According to r2SCAN+D4, copper(I) tetracyanoborate in P-43m, no. 215 has a volume of 15 Å³/atom.
According to r2SCAN, the (310) surface of AuPN2 in I-42d has a work function of 5.3 eV.
At the r2SCAN level, ZrTi<sub>2</sub>C<sub>2</sub> in R-3m, no. 166 shows a permittivity at 633 nm (ε1) of 5.2 and a permittivity at 633 nm (ε2) of 15.
According to HSE06, MgNbO<sub>3</sub> in R3c, no. 161 has a volume of 11 Å³/atom.
According to PBEsol, BeZn<sub>3</sub>STe<sub>3</sub> in R3m, no. 160 has a lowest optical phonon at the zone centre (negative if imaginary) of 36.44 cm⁻¹.
At the r2SCAN with HSE06 band edges level, a fluorine substitutional on selenium (F<sub>Se</sub>) in CuInSeS in Cc, no. 9 (in the growth limit that most favours this defect) shows a formation energy with Fermi level at valence band top (charge +1) of 0.45 eV, a formation energy with Fermi level at valence band top (charge 0) of 1.44 eV and a formation energy with Fermi level at valence band top (charge -1) of 2.54 eV.
At the WC level, RbInS<sub>2</sub> in R-3m, no. 166 shows a volume of 25 Å³/atom. Measurements on RbInS2 (C2/c) find a volume of 29.33 Å³/atom (diffraction).
At the r2SCAN level, the (100) surface of Ba4CaMg in P4/mmm (ending in half a plane of Ba2Mg over Ba2Ca) shows an outer atoms move out from slab middle (Ba) of -0.10 Å and an outer atoms move out from slab middle (Mg) of -0.22 Å.